Simulation summary

| crystal | space group | system | functional | remark | result | measured |
|---|---|---|---|---|---|---|
| Sb3 Si1 Zr2 | P4/nmm | - | r2SCAN+rVV10 | - | magnetic moment 0.0 μB per atom | - |
| Na1 Nb1 Se2 | R3m | - | r²SCAN | - | density 5.57 g/cm³; energy above competing phases 5 meV/atom; cohesive energy 4.33 eV/atom | - |
| P in Ge(001) in the presence of Cl (Δμ = −0.05 eV) | - | - | VASP (PBE) | - | clearing potential -0.716 eV; mean surface stress -0.123 N/m; distance to a phase boundary 0.60 eV; segregation energy -0.356 eV | - |
| Al1 Ga2 Rh1 | P4₂/mnm | - | r²SCAN | - | magnetic moment 0.0 μB per atom | - |
| Cu1 Rb1 S4 | C2/c | - | HSE06 | - | theoretical band gap 2.2 eV | - |
| Li2CrO4 | I-42d | - | PBE | - | formation energy -2.0 eV per atom | Li2CrO4 (R-3): formation enthalpy = -331.9 kcal/mol (298 K) |
| Cu1 Lu1 S2 | Pnma | - | r²SCAN | - | formation energy -1.6 eV per atom | - |
| copper-doped GaSe with a dopant concentration of 10^17.55 cm⁻³, grown at 800 °C and anion share 1 | - | - | VASP (PBEsol) | - | log10 of the compensating charge per cm³ 16.45; supersaturation -0.0186 eV | - |
| Cl3 H1 S3 Zr2 | Cm | - | r²SCAN | - | density 2.82 g/cm³; energy above competing phases 43 meV/atom; cohesive energy 4.55 eV/atom | - |
| AgInAsCl | I212121 | -1% biaxial strain in the (001) plane | HSE06@PBE | - | theoretical smallest direct gap 1.103 eV | - |
| α-SnO | P4/nmm | sheet, 3 layers | LDA | - | cleavage energy 0.5 J/m² | - |
| β-MoB | Cmcm | - | r²SCAN | - | magnetic moment 0.0 μB per atom | - |
| Co16 Si7 Ti6 | Fm-3m | - | r²SCAN | - | density 6.97 g/cm³; energy above competing phases 69 meV/atom; cohesive energy 5.24 eV/atom; states at Fermi level 0.51 per eV per atom | - |
| AsHBrCl7 | P-1 | - | r2SCAN+rVV10 | - | theoretical least direct gap 1.67 eV | - |
| Mn5 O8 Zn3 | C2 | - | PBE | - | magnetic moment 0.3 μB per atom | - |
| S6 Sn2 Zr1 | P-3m1 | - | r²SCAN | - | density 3.97 g/cm³; energy above competing phases 0 meV/atom; cohesive energy 4.25 eV/atom | - |
| As3 Ga4 N1 | P-43m | - | PBEsol | - | density 5.548 g/cm³; mean distance to the nearest neighbour 2.199 Å; lattice constant a 5.371 Å; mean distance from the N site to its 4 nearest neighbours 2.062 Å | - |
| Be1 Nb1 Ni1 | Pnma | spin-paired calculation | r²SCAN | - | density 7.44 g/cm³; cohesive energy 5.26 eV/atom; states at Fermi level 0.766 per eV per atom | - |
| C1 Co1 Mn1 Nd1 Si1 | C2/m | - | r²SCAN | - | density 6.80 g/cm³; energy above competing phases 30 meV/atom; states at Fermi level 0.33 per eV per atom | - |
| w-indium mononitride | - | (10-10) facet, 12.4 Å thick | r²SCAN | - | surface energy 1.4 J/m² | - |
| Ag1 Cu2 Ni1 | Pmm2 | - | PET-OMat-S (machine-learned potential) | - | lowest optical phonon at the zone centre (negative if imaginary) 94.03 cm⁻¹ | - |
| dipotassium hexafluorostannate (K₂SnF₆) | Fm-3m | - | PBE | - | magnetic moment 0.0 μB per atom | - |
| C1 In1 Nb2 S2 | P-3m1 | - | optB86b-vdW | - | density 5.90 g/cm³; energy above competing phases 26 meV/atom; states at Fermi level 0.43 per eV per atom | - |
| LuHS | P-6m2 | - | r2SCAN+D4 | - | holes' least distance to the next band, among the states near their edge 1.56 eV; hole mass in the lightest direction 0.17 mₑ; hole mass in the heaviest direction 0.98 mₑ; holes' distance to the next band at their edge 1.64 eV | - |
| CaC2 | I4/mmm | - | PBE | doubtful | hole mass (harmonic mean over directions) 2.268 m_e | - |
| Ca3 Sb5 Ta1 | P6₃/mcm | - | r²SCAN | - | formation energy -0.7 eV per atom | - |
| zirconium disulphide (ZrS₂) | - | ultrathin sheet, bilayer, 180° twist, S on top of Zr | LDA | - | binding energy of the two layers 0.257 J/m² | - |
| rocksalt calcium monoselenide | - | +1% strain applied along the [001] axis | PBEsol | - | theoretical band gap 1.9 eV | unstrained CaSe (Fm-3m): band gap = 3.85 eV |
| Li2F | P-3m1 | - | PET-MAD-S 1.6 (machine-learned potential) | - | volume 12 Å³ per atom | - |
| Au1 Na1 Te2 | P4/mbm | - | r2SCAN, of the electrons alone, at long wavelengths | - | birefringence 1.326; refractive index 3.480 | - |
| Ag3 O3 Tl1 | R-3c | - | PET-MAD, harmonic, on a structure that the potential relaxed and DFT didn't | - | lowest optical phonon at Γ (negative if imaginary) by a learned potential -23 cm⁻¹; highest phonon at Γ without the LO shift by a learned potential 521 cm⁻¹; lowest phonon among the waves that double the cell (negative if imaginary) by a learned potential 15 cm⁻¹; most imaginary phonon (negative, or 0 if there is none) by a learned potential -23 cm⁻¹; top of the phonon spectrum by a learned potential 521 cm⁻¹ | - |
| sodium metatantalate (NaTaO₃) | R3m | - | r²SCAN | - | electronic permittivity by r2SCAN 4.57 | - |